r²SCAN gives TiPdAl in #189 an electronic density of states near the Fermi level (within about 0.2 eV) of 0.662 states/eV per atom.

r2SCAN+SOC gives lanthanum pentanickel (LaNi5) in #191 (on the lattice of PuNi5) an electronic density of states near the Fermi level (within about 0.2 eV) of 0.656 states/eV per atom, a largest on-site spin moment of 0.403 Bohr magnetons and a magnitude of the largest atomic orbital magnetic moment of 0.026 Bohr magnetons.

BEEF-vdW gives HfZrRh6 in #123 (on the lattice of HfNbRh6) an electronic density of states near the Fermi level (within about 0.2 eV) of 0.865 states/eV per atom.

GGA-PBEsol gives Ti3NbGa2N2 in #156 an electronic density of states near the Fermi level (within about 0.2 eV) of 0.485 states/eV per atom, an isotropic shear modulus μ (Hill approximation) of 111.8 GPa, a Hill Young's modulus E_H of 277.0 GPa, an elastic stiffness coefficient c11 of 309.9 GPa, an elastic stiffness coefficient c12 of 93.06 GPa and an elastic stiffness coefficient c13 of 121.2 GPa.

r²SCAN predicts that MnCo2Pb in #225 has an electronic density of states near the Fermi level (within about 0.2 eV) of 0.655 states/eV per atom, a ⟨v_F⟩ of 3.928 10⁵ m/s, a spin polarization around the Fermi energy of -25.79 % and a largest on-site spin moment of 3.614 Bohr magnetons.

LDA gives TiTaCu in #129 an electronic density of states near the Fermi level (within about 0.2 eV) of 0.949 states/eV per atom.

OFR2 predicts that B2 IrAl in Pm-3m (+1.5% uniaxial strain along [001]) (remark: doubtful: the average over energy may be far from the value at the Fermi level itself, and can even change the other way) has an electronic density of states near the Fermi level (within about 0.2 eV) of 0.327 states/eV per atom.

r2SCAN+rVV10 gives Y3NiGa3Si2 in #189 an electronic density of states near the Fermi level (within about 0.2 eV) of 0.452 states/eV per atom.

As measured, MnGe (B20 cubic, P213) has an ordered moment of 1.83 μB (for Mn, 10 K, neutron powder diffraction). LDA predicts that manganese monogermanide (MnGe) in #221 has an electronic density of states near the Fermi level (within about 0.2 eV) of 1.165 states/eV per atom, a ⟨v_F⟩ of 2.773 10⁵ m/s, a spin polarization around the Fermi energy of -41.67 % and a largest on-site spin moment of 0.712 Bohr magnetons.

rMS-RPBEl gives Ga4AlN2As3 in #160 (+1% biaxial strain in the (0001) plane, other dimensions held) an electronic density of states near the Fermi level (within about 0.2 eV) of 0.100 states/eV per atom.

GGA-PBEsol gives ZrIr6Al in #123 an electronic density of states near the Fermi level (within about 0.2 eV) of 0.854 states/eV per atom, an isotropic shear modulus μ (Hill approximation) of 135.7 GPa, a Hill Young's modulus E_H of 353.9 GPa, an elastic stiffness coefficient c11 of 405.8 GPa, an elastic stiffness coefficient c12 of 244.6 GPa and an elastic stiffness coefficient c13 of 251.5 GPa.

r2SCAN+rVV10 gives V3Fe in #223 (-0.75% biaxial strain in the (001) plane) an electronic density of states near the Fermi level (within about 0.2 eV) of 0.744 states/eV per atom, an energy relative to the unstrained structure of 2.111 meV/atom and an average of the two in-plane principal stresses (tension taken as positive) of -3.809 GPa.

r²SCAN predicts that NiAuSn8 in #21 (-3% biaxial strain in the (001) plane, other dimensions held) has an electronic density of states near the Fermi level (within about 0.2 eV) of 0.348 states/eV per atom and an average of the two in-plane principal stresses (tension taken as positive) of -5.709 GPa.

r2SCAN+SOC predicts that Ti4ZrSiN2 in P-6m2 has an electronic density of states near the Fermi level (within about 0.2 eV) of 0.634 states/eV per atom.

MS-PBEl predicts that the (11-20) CaPtGa surface in #187 (10.7 Å film) has an electronic density of states near the Fermi level (within about 0.2 eV) of 0.553 states/eV per atom.

GGA-PBEsol gives Y4Rh2Co2BC in I4/mmm (-1.5% uniaxial strain along [001], other dimensions held) an electronic density of states near the Fermi level (within about 0.2 eV) of 0.806 states/eV per atom, a spin polarization around the Fermi energy of -3.71 %, a largest on-site spin moment of 0.108 Bohr magnetons, an energy relative to the unstrained structure of 4.107 meV/atom and a uniaxial stress σ (positive in tension) of -4.927 GPa.

LDA gives LaCoNiP2 in #119 (-1% biaxial strain in the (001) plane) an electronic density of states near the Fermi level (within about 0.2 eV) of 1.004 states/eV per atom, a spin polarization around the Fermi energy of -8.43 % and a largest on-site spin moment of 0.248 Bohr magnetons.

r²SCAN predicts that the (100) Pt4Ag surface in #12 (12.2 Å film) has an electronic density of states near the Fermi level (within about 0.2 eV) of 1.474 states/eV per atom.

r²SCAN predicts that TaCu2 in Immm (remark: doubtful) has an electronic density of states near the Fermi level (within about 0.2 eV) of 0.317 states/eV per atom.

vdW-DF2 gives In3BN2P2 in #156 an electronic density of states near the Fermi level (within about 0.2 eV) of 0.112 states/eV per atom.

LAK predicts that ScB2C2 in I4/mcm has an electronic density of states near the Fermi level (within about 0.2 eV) of 0.205 states/eV per atom.

r²SCAN predicts that Sc5RuAu4 in P4/mmm has an electronic density of states near the Fermi level (within about 0.2 eV) of 0.618 states/eV per atom.

r²SCAN predicts that the (10-11) Ba4Zn2In surface in #166 (4.9 Å film) has an electronic density of states near the Fermi level (within about 0.2 eV) of 1.218 states/eV per atom.

rVV10 gives a sheet of MoVSe2Te2 in Pm (2 layers) an electronic density of states near the Fermi level (within about 0.2 eV) of 0.583 states/eV per atom, a spin polarization around the Fermi energy of -32.15 % and a largest on-site spin moment of 0.714 Bohr magnetons.